## Ba3LiOs2O9 (P63/mmc, 30 atoms per cell, diffraction)
Measured results
unit cell volume: 412 Å³

## EuZn5 (P6/mmm, 6 atoms per cell, diffraction)
Measured results
unit cell volume: 110 Å³

## GdAl7Au3 (R-3c, hexagonal axes, Z = 6, diffraction)
Measured results
unit cell volume: 1170 Å³

## TiH12N2O4F6 (P21/c, Z = 2, diffraction)
Measured results
unit cell volume: 436 Å³

## Ca2PI (R-3m, hexagonal axes, 12 atoms per cell, diffraction)
Measured results
unit cell volume: 357 Å³

## LiH (rock-salt, Fm-3m, Z = 4, 298 K, natural lithium, x-ray diffraction)
Measured results
unit cell volume: 68 Å³

## ZrZn2 (MgCu2 type, Fd-3m, 24 atoms per cell)
Measured results
unit cell volume: 402 Å³

## Lu2Fe17 (Th2Ni17 type, P63/mmc, 38 atoms per cell)
Measured results
unit cell volume: 506 Å³

## BeO (β, P42/mnm, Z = 4)
Measured results
unit cell volume: 62 Å³

## In2Zn2O5 ((1,2)-type, P63/mmc, 18 atoms per cell)
Measured results
unit cell volume: 228 Å³

## TiO2 (anatase, I41/amd, 12 atoms per cell)
Measured results
unit cell volume: 137 Å³

## KTbH2C2SO9 (P21/c, 64 atoms per cell, 113 K, diffraction)
Measured results
unit cell volume: 748 Å³

## Be2Re (C14, P63/mmc, Z = 4)
Measured results
unit cell volume: 116 Å³

## GdB4 (P4/mbm, Z = 4, 295 K, powder XRD)
Measured results
unit cell volume: 206 Å³

## K2Si2Pb2O7 (P-3, 13 atoms per cell, powder, X-ray diffraction)
Measured results
unit cell volume: 208 Å³

## RbNa2Si17 (Fd-3m, Z = 8, diffraction)
Measured results
unit cell volume: 3200 Å³

## Hf3Ge2 (U3Si2 type, P4/mbm, 10 atoms per cell)
Measured results
unit cell volume: 185 Å³

## Ba2Li2P12Pb7O40 (P-1, Z = 1, 296 K, diffraction)
Measured results
unit cell volume: 879 Å³

## Na2Mo6Se6 (Tl2Mo6Se6 type, P63/m, Z = 1, single crystal, X-ray diffraction)
Measured results
unit cell volume: 291 Å³

## C17H12BrF5N2 (P1, Z = 1, 293 K, diffraction)
Measured results
unit cell volume: 411 Å³

## Co2FeSi (L2_1, Fm-3m, Z = 4)
Measured results
unit cell volume: 181 Å³

## NdCrO4 (I41/amd, Z = 4, diffraction)
Measured results
unit cell volume: 342 Å³

## C4H3 (P21/c, 56 atoms per cell, 293 K, diffraction)
Measured results
unit cell volume: 563 Å³

## PmIO (P4/nmm, 6 atoms per cell)
Measured results
unit cell volume: 148 Å³